First-principles data

YCo3 [R-3m, No. 166] / r2SCAN / net magnetic moment μ: 1.0 μB/atom [measured: saturation moment per atom 0.3125 μB (polycrystal, 4.2 K, magnetisation isotherms to 10 T)]
NaVO3 [R3m] / r2SCAN / net magnetic moment μ: 0.0 μB/atom